Computed values

1. MoSi2N4 monolayer contacted by W(111): r2SCAN+rVV10 unrelaxed work of separation W_sep 0.507 J/m^2, vertical distance between the monolayer and the surface 2.80 Å, contact work function 4.327 eV, vacuum level with the sheet relative to that without it -0.805 eV
2. Hf6OsMo11O48 (Cm): HSE06 theoretical direct band gap 2.65 eV
3. LaBiSe3 (P21/m): r2SCAN+rVV10 √⟨u_a²⟩ of La at 298 K 0.103 Å, square root of the b-axis mean-square displacement of La at 298 K 0.087 Å, u_rms of La along c at 298 K 0.110 Å, √⟨u_a²⟩ of Bi at 298 K 0.104 Å, square root of the b-axis mean-square displacement of Bi at 298 K 0.108 Å, u_rms of Bi along c at 298 K 0.119 Å
4. SnTeSe (P-3m1), 4 + 4 superlattice: LDA mean density of states in a window of roughly ±0.4 eV centred on E_F 0.527 states/eV per atom
5. Pu2F5 (C2/c): r2SCAN+U ⟨V_Bader⟩(Pu) 18.6 Å3, ⟨V_Bader⟩(F) 13.2 Å3
6. Bi2MgSnO6 (P21/c), (10-1)-oriented surface: r2SCAN surface energy γ 0.94 J/m^2
7. grossular (Ca3Al2Si3O12), calcium vacancy (V_Ca): DD-RSH-CAM (1-/2-) defect level above the top of the valence band 3.22 eV, (1-/2-) defect level below the bottom of the conduction band 5.96 eV
8. Ba3AsCl3 (Pm-3m): r2SCAN lowest Γ-point phonon frequency excluding acoustic modes (imaginary reported as negative) 46.52 1/cm
9. copper phosphate (Cu3(PO4)2) (P-1), for T = 300 K: r2SCAN lattice contribution to the thermal conductivity along a within one grain of size 100 nm 4.6 W/(m K), b-axis lattice thermal conductivity of a single 100 nm grain 2.6 W/(m K), phonon thermal conductivity in the c direction inside one 100 nm grain 4.7 W/(m K)
10. CuSnF6 (P-31c): r2SCAN net magnetization 0.12 μB per atom
11. CoVTe4 (P2/m): r2SCAN+rVV10 closest Co–Te contact distance 2.54 Å, closest V–Te contact distance 2.69 Å
12. Ru7IrNi2 (P3m1): r2SCAN mean density of states in a window of roughly ±0.2 eV centred on E_F 0.904 states/eV per atom
13. uranium diarsenide (UAs2) (Pnma), (100) biaxial strain, ε = +1.2%: HSE06 theoretical energy gap 0.00 eV [experimental value: unstrained UAs2 (P4/nmm): band gap = 0 eV (a metal, no gap)]
14. Ag5(BF4)2F4 (P-1): r2SCAN net magnetization 0.00 μB per atom
15. Sc3In3GaN7 (R3m), (0001) biaxial strain, ε = +0.5%: HSE03 theoretical energy gap 1.54 eV
16. GaP0.6875As0.3125/GaP0.875As0.125 heterostructure grown on AlP(001): HSE06 + spin-orbit coupling CBO (second layer − the first layer) -0.001 eV, VBO (first layer − the second layer) 0.150 eV, theoretical E_g(first layer) 1.997 eV, theoretical E_g(second layer) 2.147 eV